Computed values

When BaCuP [P213] is calculated with hybrid DFT (HSE06), the calculated electronic band gap is 1.5 eV.
When L10 PdCd is calculated with DFT-PBEsol, the Θ_D (elastic) is 268.0 K.
When rhombohedral Ga2PAs [R-3m, #166] (keeping the Al2PAs lattice) is calculated with GFN1-xTB (tight binding), the elastic stiffness coefficient c44 is 62.23 GPa, the polycrystalline Poisson's ratio ν (Hill average) is 0.349, the aggregate compressional wave velocity V_P is 5.436 km s⁻¹, the polycrystalline transverse sound velocity is 2.619 km s⁻¹ and the Θ_D (elastic) is 342.2 K.
We ran DFT (r2SCAN) on tetragonal SrGaSi [I4_1md, #109] and found that its density is 4.35 g/cm^3, its formation energy ΔE_cp relative to the most competing phases is 53 meV atom⁻¹, its E_coh per atom is 3.60 eV per atom and its N(E_F) is 0.40 per eV per atom.
We ran r2SCAN+U on tetragonal Tl2NiCrCl6 [P4/mmm, #123] and found that its atomic volume is 24 Å³/atom.
We ran r2SCAN+U on trigonal NaMnIO6 [P312, #149] and found that its density is 4.46 g/cm^3 and its formation energy ΔE_cp relative to the most competing phases is -39 meV atom⁻¹.
When HfRuPtSi2 [I-4m2] is calculated with DFT-PBEsol (remark: without LO-TO splitting), the maximum zone-center phonon frequency (no LO-TO splitting) is 574 cm^-1.
When H-phase Ti2AlC (under biaxial strain of -2% in the (0001) plane) is calculated with DFT (LDA), the D(E) averaged from about 0.2 eV below to about 0.2 eV above E_F is 0.366 states/eV per atom, the ΔE vs. the undeformed cell is 13.35 meV atom⁻¹ and the average in-plane stress (σ_xx + σ_yy)/2 (tensile > 0) is -7.995 GPa.
When tetragonal Sr2TiVO6 [P4/mmm, #123] is calculated with DFT (r2SCAN), the max. atomic moment is 0.78 μB, the saturation magnetisation μ_0M_s is 0.00 T, the abs(P(E_F)) is 0.0 % and the E(lowest non-FM order) − E(FM) is -10 meV per magnetic atom.
We ran DFT-PBE on tetragonal MgZnO2 [P4/mmm, #123] (under biaxial strain of +1.2% in the (001) plane) and found that its electron effective mass is 0.24 m₀.
When hexagonal ScAuGe [P-6m2, #187] is calculated with DFT (r2SCAN), the rms Fermi velocity is 3.67 10⁵ m/s.
We ran DFT (r2SCAN) on triclinic NaLi5B2N4 [P-1, #2] and found that its density is 1.83 g/cm^3, its formation energy ΔE_cp relative to the most competing phases is 30 meV atom⁻¹ and its E_coh per atom is 4.26 eV per atom.
We ran hybrid DFT (HSE06) on orthorhombic AcTaO4 [Cmc2_1, #36] and found that its calculated electronic band gap is 4.8 eV.
When rhombohedral MgTiN2 [R-3m, #166] (ion: Mg, by: vacancy) is calculated with the learned potential PET-MAD (on structures that it relaxed and DFT didn't), the magnesium vacancy migration energy E_m (machine-learning interatomic potential) is 2.40 eV.
We ran r2SCAN+rVV10 on hexagonal Y2ScH3Te3 [P-62m, #189] and found that its bulk elastic modulus is 77 GPa.
When orthorhombic CsZnMoF6 [Imma, #74] is calculated with r2SCAN+U (remark: the magnetic order is undecided), the max. atomic moment is 1.74 μB, the saturation magnetisation μ_0M_s is 0.23 T and the E(lowest non-FM order) − E(FM) is 0.0 meV per magnetic atom.
In experiments on Cr2Se3 (R-3), the ordered moment is 2.6 μB (for Cr, 6.5 K, quoted from the magnetic structure study of Adachi et al.). When rhombohedral Cr2Se3 [R-3] is calculated with DFT-PBE, the max. atomic moment is 2.64 μB, the saturation magnetisation μ_0M_s is 0.00 T, the abs(P(E_F)) is 43 % and the E(lowest non-FM order) − E(FM) is -17 meV per magnetic atom.
We ran r2SCAN+rVV10 on tetragonal BaGa2Se4 [I-4, #82] and found that its total magnetic moment per atom is 0.0 μB per atom.
We ran PET-OMAD-S (machine-learned potential) on tetragonal Al2AsP [P-4m2, #115] (4/4 SL) and found that its isotropic average of the lattice thermal conductivity tensor at 300 K is 33.55 W/m·K, its κ_lat ⊥ c at 300 K is 38.89 W/m·K, its κ_L along the c axis at 300 K is 22.89 W/m·K and its average κ_L at 300 K (isotopically pure) is 33.55 W/m·K.
We ran DFT (r2SCAN) on monoclinic FePdF5 [C2/c, #15] and found that its atomic volume is 13 Å³/atom.
When VO2(ClO2) [P21] is calculated with r2SCAN+rVV10, the static relative permittivity is 11.
When GaPO4 [C2221] is calculated with DFT-PBE, the bulk elastic modulus is 19 GPa.
When rhombohedral VNbCB [R3m, #160] is calculated with DFT-PBE, the D(E) averaged from about 0.2 eV below to about 0.2 eV above E_F is 0.488 states/eV per atom and the average electron speed at the Fermi level is 3.626 10⁵ m/s.
We ran DFT (r2SCAN) on monoclinic Na2ZnGeO4 [Pc, #7] and found that its density is 3.89 g/cm^3, its formation energy ΔE_cp relative to the most competing phases is -20 meV atom⁻¹ and its E_coh per atom is 4.25 eV per atom.